[GW (G₀W₀@r²SCAN)] Ru₃Ti₂Sb₂ (R3m, #160): calculated band gap = 0.73 eV
[DFT (PBEsol)] GaNiLa₂ (Amm2, #38), constrained to the La₂PtGa lattice: calculated band gap = 0.00 eV
[r2SCAN meta-GGA] Pt₂RhSc₈ (C2/m, #12): calculated band gap = 0.00 eV
[CAM-B3LYP] Ca2MgBeSb2H2 (P3m1), 1 + 1 superlattice: calculated band gap = 4.16 eV
[HSE06 hybrid DFT] CrBeSm₃S₇ (P6₃, #173) (remark: 4f levels left out): calculated band gap = 2.10 eV
[r²SCAN+rVV10+SOC] Hf₅S₇Se₃ (Cm, #8): calculated band gap = 1.04 eV
[DFT-LDA] PtSn₃S₇Te (R3m, #160): calculated band gap = 0.31 eV
[r²SCAN+rVV10] PtZrSe3Te (Pm), -1.5% uniaxial strain along [001]: calculated band gap = 0.00 eV
[HSE06 hybrid DFT] V₄MgO₁₀ (Pm, #6): calculated band gap = 2.54 eV
[HSE06 hybrid DFT] NaScOsH6 (F-43m), at 8 GPa: calculated band gap = 4.21 eV
[HSE06 hybrid DFT] AlIn₂ (C2/m, #12), constrained to the In₂Sn lattice (remark: doubtful: it relaxed to a cell whose proportions differ from the given one's by over 8%): calculated band gap = 0.00 eV
[r²SCAN+U] TiNi₄GeO₈ (F-43m, #216): calculated band gap = 3.13 eV
[HSE06 hybrid DFT] Ga4PAs3 (R3m): calculated band gap = 1.59 eV [experiment: Ga4PAs3 (alloy, F-43m): band gap = 1.72 eV (film, photoluminescence)]
[HSE06 hybrid DFT] Ag2LaAs2 (P-3m1): calculated band gap = 0.00 eV
[HSE06+D3(BJ)] SiCl₂F₃I (Cmce, #64): calculated band gap = 3.55 eV
[PBE0] FeBr₂ (P-3m1, #164): calculated band gap = 4.32 eV
[HSE06 hybrid DFT] Al₃MgNOF₁₂ (Cm, #8): calculated band gap = 4.45 eV
[HSE06 hybrid DFT] K2AuBr4 (P4/mmm) (remark: doubtful: a missing or small moment may come from starting with too little spin, or none): calculated band gap = 0.00 eV
[r²SCAN+SOC] hcp Ir (P63/mmc), +3.6% biaxial strain in the (11-20) plane: calculated band gap = 0.00 eV [experiment: unstrained Ir (fcc, Fm-3m): band gap = 0 eV (a metal, no gap)]
[HSE06 hybrid DFT] CdAsP (I2₁2₁2₁, #24): calculated band gap = 1.16 eV
[HSE06 hybrid DFT] Sr₅Se₄Te (I4/m, #87), (001) slab, thickness t = 6.3 Å: calculated band gap = 3.27 eV
[r2SCAN meta-GGA] VGdO₄ (I4₁/a, #88): calculated band gap = 3.26 eV
[r²SCAN+rVV10] Zn₂Ag₂RbBr₇ (R32, #155): calculated band gap = 3.12 eV
[r²SCAN+rVV10] InCl3 (C2/m): calculated band gap = 4.09 eV
[GW (G₀W₀@r²SCAN)] Ca3Ti2O7 (Cmc21): calculated band gap = 4.46 eV [experiment: band gap = 3.94 eV (single crystal, 300 K, optical absorption)]
[r2SCAN meta-GGA] In₅Ge₃ (P2₁/m, #11): calculated band gap = 0.00 eV
[HSE06 hybrid DFT] Cd₇P₁₀ (Fdd2, #43): calculated band gap = 1.76 eV
[HSE06 hybrid DFT] NiMn₂Ti₃P₆O₂₄ (R3, #146): calculated band gap = 3.57 eV
[r²SCAN+rVV10] Bi₃PSe₃ (P2₁/m, #11): calculated band gap = 0.71 eV
[r2SCAN meta-GGA] Pt5Mn (P4/mmm) (remark: not the ground state): calculated band gap = 0.00 eV
[HSE06+D3] CuCaP₂O₇ (P2₁/c, #14): calculated band gap = 4.29 eV
[HSE06 hybrid DFT] AgYSeS (R-3m, #166): calculated band gap = 2.42 eV